{"formula": "AgFeO2 (3R delafossite, R-3m, hexagonal axes, 12 atoms per cell, 300 K, hexagonal setting, powder XRD)", "source": "lab-measured", "volume of the unit cell [Å³]": 148.6}
{"formula": "Eu2Ge (Pnma, 12 atoms per cell, diffraction)", "source": "lab-measured", "volume of the unit cell [Å³]": 376.2}
{"formula": "InSe (P-6m2, 8 atoms per cell, X-ray diffraction)", "source": "lab-measured", "volume of the unit cell [Å³]": 231.1}
{"formula": "LiPN2 (tetragonal, I-42d, Z = 4)", "source": "lab-measured", "volume of the unit cell [Å³]": 149}
{"formula": "Na2MgPb (P63/mmc, Z = 2, 293 K, diffraction)", "source": "lab-measured", "volume of the unit cell [Å³]": 230}
{"formula": "CaWO4 (scheelite, I41/a, 24 atoms per cell, single crystal)", "source": "lab-measured", "volume of the unit cell [Å³]": 312.3}
{"formula": "TiSi (Pnma, 8 atoms per cell, published cell of synthetic TiSi)", "source": "lab-measured", "volume of the unit cell [Å³]": 119}
{"formula": "CeCo4B (CeCo4B type, P6/mmm, Z = 2)", "source": "lab-measured", "volume of the unit cell [Å³]": 149.4}
{"formula": "Li3TaO4 (C2/c, Z = 8, 293 K, diffraction)", "source": "lab-measured", "volume of the unit cell [Å³]": 603.5}
{"formula": "KCoH3C3O6 (P6322, Z = 2, 110 K, diffraction)", "source": "lab-measured", "volume of the unit cell [Å³]": 359.1}
{"formula": "HoZn (Pm-3m, Z = 1, diffraction)", "source": "lab-measured", "volume of the unit cell [Å³]": 44.66}
{"formula": "AsH8CN3O4 (P21/c, Z = 4, 295 K, diffraction)", "source": "lab-measured", "volume of the unit cell [Å³]": 651.2}
{"formula": "As2O3 (P21/c, Z = 4, diffraction)", "source": "lab-measured", "volume of the unit cell [Å³]": 314.8}
{"formula": "CrH6CN3ClO3 (Pnma, Z = 4, 100 K, diffraction)", "source": "lab-measured", "volume of the unit cell [Å³]": 661.3}
{"formula": "Y2Co7 (Gd2Co7 type, R-3m, hexagonal axes, 54 atoms per cell)", "source": "lab-measured", "volume of the unit cell [Å³]": 783.3}
{"formula": "Dy2O3 (cubic, Ia-3, Z = 16)", "source": "lab-measured", "volume of the unit cell [Å³]": 1215}